Simulation summary

Calculations on monoclinic GeClBr in C2/m, No. 12 with rev-vdW-DF2 yield a volume of 28.2 Å³/atom.
Calculations on β-TeO3 with r2SCAN yield a volume of 11.5 Å³/atom. Experimentally, it has a volume of 11.27 Å³/atom (diffraction).
Calculations on MoO3 in C2 with r2SCAN yield a volume of 15.1 Å³/atom. In the lab, MoO3 (Pnma) shows a volume of 12.69 Å³/atom (diffraction).
Calculations on tetragonal GaInZrY in P4mm, No. 99 with TPSS yield a volume of 21.8 Å³/atom.